Calculated properties

formula & space group & system & functional & remark & result & observed \\
\hline
N1 O2 Zr8 & P$\bar{3}$m1 & - & r²SCAN & - & absorption of a small sphere in water (400 to 700 nm) 17 μm²/μm³; absorption of a small sphere in water (700 to 1350 nm) 5.5 μm²/μm³ & - \\
Cd2 Se3 Zn1 & I$\bar{4}$m2 & pressure: 3 GPa & r²SCAN & - & mean lattice thermal conductivity at 300 K 4.107 W/(m K); lattice thermal conductivity across the c axis at 300 K 4.593 W/(m K); mean lattice thermal conductivity at 300 K with a single isotope of each element 4.183 W/(m K) & Cd2 Se3 Zn1 (alloy, P63mc) at ambient pressure: thermal conductivity 2.449 W/(m K) (295 K, photopyroelectric diffusivity and effusivity) \\
Ba5 La1 S6 & C2/m & - & r²SCAN+rVV10 & - & nearest neighbours (La–S) 2.98 Å; nearest neighbours (Ba–S) 3.14 Å & - \\
Bi1 In4 Se3 & I4/mmm & - & PET-MAD-S 1.6 (machine-learned potential) & - & bulk modulus 56 GPa & - \\
Ag1 Pt3 & P4/mmm & - & r²SCAN & - & net magnetic moment 0.00 μB/atom & - \\
Cu4 Hf3 Ta1 & P4/mmm & - & AM05 & doubtful: it includes the strain energy of another functional's geometry & formation energy -0.01 eV/atom & - \\
Br3 Ca3 P1 & Pm$\bar{3}$m & - & GGA-PBEsol & - & elastic constant C44 18.55 GPa; Poisson's ratio (Hill average) 0.235; longitudinal speed of sound in a polycrystal 4.733 km/s; transverse speed of sound in a polycrystal 2.785 km/s; elastic Debye temperature 302.9 K & - \\
ordered Hf$_{0.75}$Zr$_{0.25}$O$_{2}$ & P$\bar{1}$ & - & r²SCAN & - & mean longitudinal polar phonon 81 meV & - \\
Ca16 F7 N8 Te1 & P$\bar{1}$ & - & HSE & - & volume 17.0 Å³/atom & - \\
Al1 Ba2 Bi2 & Ibam & - & r²SCAN+rVV10 & - & states at the Fermi level 0.52 per eV per atom & - \\
amorphous O-Ta (28.6 at.% Ta, balance O) & - & Gd incorporated on the Ta site (GdTa), site average, E$_{F}$ = 0 at the VBM, chemical potentials from bulk hcp Gd and bcc Ta & r²SCAN & the same calculation in HSE06 failed its lab check; a learned potential made the glass & formation energy (charge 0) 2.16 eV; formation energy (charge -1) 3.51 eV; formation energy (charge -2) 4.31 eV & - \\
W2SiP & P4mm & - & GGA-PBEsol & - & resistivity times mean free path, ρλ (mean over directions) 13.17 10⁻¹⁶ Ω m²; resistivity times mean free path, ρλ (in the basal plane) 13.56 10⁻¹⁶ Ω m²; resistivity times mean free path, ρλ (along c) 12.45 10⁻¹⁶ Ω m²; Poisson's ratio (Hill average) 0.222; longitudinal speed of sound in a polycrystal 6.145 km/s; transverse speed of sound in a polycrystal 3.675 km/s & - \\
Ni6PtSb & P-6m2 & - & r²SCAN & - & unscreened plasma energy of free electrons 3.71 eV; least unscreened plasma energy over polarisations 3.45 eV; lowest plasmon 14.96 eV; plasmonic quality −ε1/ε2 at 633 nm 0.44; sunlight absorbed by an opaque piece 33 %; daylight through a 10 nm film 23 % & - \\
Al2 Ga1 N3 & I4/mmm & pressure: 5 GPa & r²SCAN & - & lowest optical phonon at the zone centre (negative if imaginary) 207.1 cm⁻¹; mean lattice thermal conductivity at 300 K 34.49 W/(m K); lattice thermal conductivity across the c axis at 300 K 38.99 W/(m K); mean lattice thermal conductivity at 300 K with a single isotope of each element 34.81 W/(m K) & - \\
Cl2 F6 O2 Sb1 & P$\bar{1}$ & - & r²SCAN+rVV10 & - & bulk over shear modulus 2.86; longitudinal sound speed 2.51 km/s; transverse sound speed 1.23 km/s; mean sound speed 1.38 km/s; Debye temperature 162 K; minimum lattice thermal conductivity 0.43 W/(m K) & - \\
Hf3Pd4P3 & Pnma & - & r²SCAN & - & mean interband ε2 from 800 to 2500 nm 27 & - \\
hexagonal gallium nitride & - & complex of Li incorporated on the Ga sublattice and Zn incorporated on the Ga sublattice (LiGa–ZnGa) & HSE & the host may rearrange around Li_Ga–Zn_Ga(0) & transition level above valence band (0/-1) 1.01 eV; transition level below conduction band (0/-1) 2.19 eV & - \\
Ge1 Ti1 Y1 & I4/mmm & - & r²SCAN & - & mean Bader basin volume (Y) 17.4 Å³; mean Bader basin volume (Ti) 15.0 Å³; mean Bader basin volume (Ge) 31.1 Å³ & - \\
Dy1 Ir2 Zr3 & Fd$\bar{3}$m & double counting: fixed, bands: r2scan, kelvin: 600 & r²SCAN+DMFT at 600 K with a fixed double counting, paramagnetic, with an assumed rate for phonons & with mostly assumed scattering & resistivity at 600 K by DMFT 101 μΩ cm; Seebeck coefficient at 600 K by DMFT 21.4 μV/K & - \\
Be1 S2 Zn1 & Pmc2$_{1}$ & p-type carriers & HSE06+SOC & - & Seebeck coefficient at 900 K (doping 1e+18 per cm³) 660 μV/K; Seebeck coefficient at 900 K (doping 1e+19 per cm³) 462 μV/K; Seebeck coefficient at 900 K (doping 1e+20 per cm³) 274 μV/K; Seebeck coefficient at 900 K (doping 1e+21 per cm³) 134 μV/K & - \\
amorphous Si$_{0.68}$Y$_{0.32}$O$_{1.84}$ & - & - & r²SCAN & a learned potential made the glass & static dielectric constant 8.058 & - \\
FePS3 & C2/m & - & the RPA on the spins' coupling (on r²SCAN+U's orbitals) & - & lead of parallel spins by the RPA -14 meV per magnetic atom & - \\
Br2 F1 Tl1 V1 & P4/mmm & - & r²SCAN+U+rVV10 & - & formation energy -1.57 eV/atom & - \\
silver chloroplatinate & R-3 & - & r²SCAN+rVV10 & - & mean electron effective mass 2.10 m_e & - \\